doubly substituted AuSn (Au → Cu at 1 of 10 Au sites, Sn → In at 5 of 10 Sn sites) was studied in r²SCAN, where its relative volume change upon formation from the pure elements equals 0.901 %, its formation enthalpy equals -0.229 eV/atom and its energy above the convex hull of competing phases equals -0.0083 eV/atom.
L12 ScIn₃ was studied in r²SCAN, where its energy above the convex hull equals 0.0 meV/atom, its energy of cohesion equals 3.20 eV per atom, its density of states at the Fermi energy equals 0.52 per eV per atom, its band-structure Sommerfeld coefficient γ_band equals 4.88 mJ/(mol K²) and its mass density equals 7.14 g/cm^3.
NaScCl₄ (Pbcn, no. 60) was studied in r²SCAN+rVV10, where its S_vib(50 K) equals 25.8 J/(mol K), its S_vib(100 K) equals 73.8 J/(mol K), its S_vib(200 K) equals 152.4 J/(mol K), its S_vib(298 K) equals 205.8 J/(mol K), its S_vib(600 K) equals 306.6 J/(mol K) and its S_vib(1000 K) equals 382.2 J/(mol K).
A (0001) slab of Cr₂Mn (film thickness ~12 Å, {111}-oriented with respect to the parent cubic axes, V in place of the outermost Cr) was studied in PBEsol+DMFT, where its Sommerfeld coefficient γ equals 10.008 mJ/(mol K²).
Pt₂B (P6₃/mmc, no. 194) was studied in r²SCAN, where its energy above the convex hull equals 91 meV/atom, its energy of cohesion equals 6.04 eV per atom, its density of states at the Fermi energy equals 0.60 per eV per atom, its band-structure Sommerfeld coefficient γ_band equals 4.26 mJ/(mol K²), its mass density equals 17.36 g/cm^3 and its ΔEf with SOC equals -0.169 eV per atom.
In₃Ag₂Co₂Sb₃ (P3m1, no. 156) (-1.2% uniaxial strain parallel to [11̄00]) was studied in PBEsol+DMFT, where its Sommerfeld coefficient γ equals 15.19 mJ/(mol K²).
CaFeO₂Cl (C2/m, no. 12) was studied in r²SCAN+U, where its S_vib(50 K) equals 7.5 J/(mol K), its S_vib(100 K) equals 30.0 J/(mol K), its S_vib(200 K) equals 77.5 J/(mol K), its S_vib(298 K) equals 115.5 J/(mol K), its S_vib(600 K) equals 194.0 J/(mol K) and its S_vib(1000 K) equals 255.5 J/(mol K).
BiCuSnS₄ (Imma, no. 74) was studied in r²SCAN, where its isochoric molar heat capacity at 50 K equals 54.6 J/(mol K), its isochoric molar heat capacity at 100 K equals 107.8 J/(mol K), its isochoric molar heat capacity at 200 K equals 150.5 J/(mol K), its isochoric molar heat capacity at 298 K equals 163.1 J/(mol K), its isochoric molar heat capacity at 600 K equals 171.5 J/(mol K) and its isochoric molar heat capacity at 1000 K equals 173.6 J/(mol K).
VFe₁₄Si (Cmmm, no. 65) was studied in r²SCAN, where its energy above the convex hull equals 13 meV/atom, its energy of cohesion equals 4.76 eV per atom, its density of states at the Fermi energy equals 0.54 per eV per atom, its band-structure Sommerfeld coefficient γ_band equals 20.5 mJ/(mol K²) and its mass density equals 7.63 g/cm^3.
Within PBEsol+DMFT, NbMo₃CN₃ (P3m1, no. 156) is found to have a Sommerfeld coefficient γ of 7.640 mJ/(mol K²).
Within r²SCAN, Ta₆Mo₅Mn (Immm, no. 71) is found to have an energy above the convex hull of 25 meV/atom, an energy of cohesion of 6.76 eV per atom, a density of states at the Fermi energy of 0.63 per eV per atom, a band-structure Sommerfeld coefficient γ_band of 17.8 mJ/(mol K²), a mass density of 13.61 g/cm^3 and a ΔEf with SOC of -0.171 eV per atom.
Fe₅Zn (Cmmm, no. 65) was studied in r²SCAN, where its energy above the convex hull equals 22 meV/atom, its energy of cohesion equals 4.12 eV per atom, its density of states at the Fermi energy equals 0.47 per eV per atom, its band-structure Sommerfeld coefficient γ_band equals 6.66 mJ/(mol K²) and its mass density equals 7.95 g/cm^3.
L12 Pd₃Sn (element: Pd) was studied in r²SCAN, harmonic, where its upper-to-lower edge frequency ratio of the lowest phonon band gap (r2SCAN, 1 if no gap) equals 1, its zero-point energy (r2SCAN) equals 23.3 meV/atom, its vibrational entropy S_vib at 298 K (r2SCAN) equals 158.4 J/(mol K), its r2SCAN Pd-projected mean phonon frequency ⟨ω⟩ equals 128 cm⁻¹, its palladium mean force constant ⟨F⟩ calculated with r2SCAN equals 115 N/m and its one-dimensional root-mean-square displacement of palladium at 0 K from r2SCAN equals 0.0383 Å.
Within GGA-PBEsol, chalcopyrite CuGaS2 (I-42d) is found to have a linear CTE α_avg (300 K) of 7.546 ×10⁻⁶ K⁻¹, a Grüneisen constant γ at room temperature of 0.967, a constant-pressure heat capacity (Cp) at room temperature of 90.12 J/(mol K) and an entropy S at T = 298.15 K of 117.52 J/(mol K). When it is measured, the linear thermal expansion coefficient is 8.83 10⁻⁶/K (295 K, quoted from Yamamoto et al. 1979) and the heat capacity is 89.2 J/(mol K) (single crystal).
a-Ge₀.₃₆Si₀.₁₅Sb₀.₁₈Se₀.₃₁ was studied in r²SCAN+rVV10 (remark: a learned potential made the glass), where its phonon entropy at room temperature equals 4.45 k_B per atom and its zero-point vibrational energy (ZPVE) equals 31.7 meV/atom.
Within PBEsol+DMFT, PdPtAuCu₂ (Cm, no. 8) is found to have a Sommerfeld coefficient γ of 4.395 mJ/(mol K²).